When hexagonal InAg3 (space group P63/mmc, no. 194) is calculated with r²SCAN, the average interband contribution to Im(ε) in the 800–2500 nm range is 22.

Measurements on unstrained Mo3Te4 (R-3) find a volume of 24.94 Å³/atom (293 K, diffraction). We ran PET-MAD-S 1.6 (machine-learned potential) on rhombohedral Mo3Te4 (space group R-3, no. 148) (+0.8% equibiaxial strain in (11-20)) and found that its mean atomic volume is 27 Å3/atom.